Simulation summary

Compound	Space group	System	Theory	Remark	Result	measured
marshite (CuI)	-	-	revTPSS	-	bulk modulus 43 GPa	bulk modulus 36.6 GPa (powder, high-pressure neutron diffraction)
FeAl	Pm-3m	-	MN15-L	-	density of states within about 0.2 eV of the Fermi level 1.235 states/eV per atom; mean Fermi velocity 3.149 10⁵ m/s; spin polarisation near the Fermi level -79.80 %; largest spin moment on one atom 2.424 μB	ordered moment 0 μB (for Fe)
Ba6BiP3	P21/m	-	r2SCAN+rVV10	-	density 4.66 g/cm³; energy above competing phases 18 meV/atom; cohesive energy 3.88 eV/atom	-
MgHfZrN3	C2/m, no. 12	(10-1) slab	r2SCAN	-	surface energy 1.4 J/m²	-
B2 KI	-	-	r2SCAN and r2SCAN+rVV10	-	static dielectric constant 8	KI (NaCl structure, Fm-3m): static permittivity 4.94
amorphous SnO2	-	interstitial Cl, mean over sites, Fermi level at the valence band's top, against Cl2 molecules	HSE06	this method failed its lab check; a learned potential made the glass	formation energy (charge +1) 0.04 eV; formation energy (charge 0) 2.45 eV; formation energy (charge -1) 4.18 eV	-
SnHfSiGeO7	P1	-	HSE06	-	computed smallest direct gap 4.172 eV	-
BiAlTeO6	P312, no. 149	-	r2SCAN	-	rms displacement along one axis at 0 K (Bi) 0.031 Å; rms displacement along one axis at 0 K (Al) 0.044 Å; rms displacement along one axis at 0 K (Te) 0.028 Å; rms displacement along one axis at 0 K (O) 0.054 Å	-
rhombohedral InF3 (10-14)/tetragonal ZnP2 (001) heterointerface	-	-	r2SCAN+rVV10 with HSE06 band edges	-	valence offset (film less substrate) -4.51 eV; conduction offset (film less substrate) -0.198 eV	-
FrIF6	R-3, no. 148	-	r2SCAN	-	computed least direct gap 4.41 eV; computed band gap with spin-orbit coupling 3.95 eV; computed least direct gap with spin-orbit coupling 3.95 eV	-
Co2AlGe	P4/mmm	on the lattice of Co2AlSi	PBEsol	-	lowest optical phonon at the zone centre (negative if imaginary) 170.0 cm⁻¹	-
Cs3NaPu2Cl9	P-3m1, no. 164	-	r2SCAN+U	-	net magnetic moment 0.0 μB per atom	-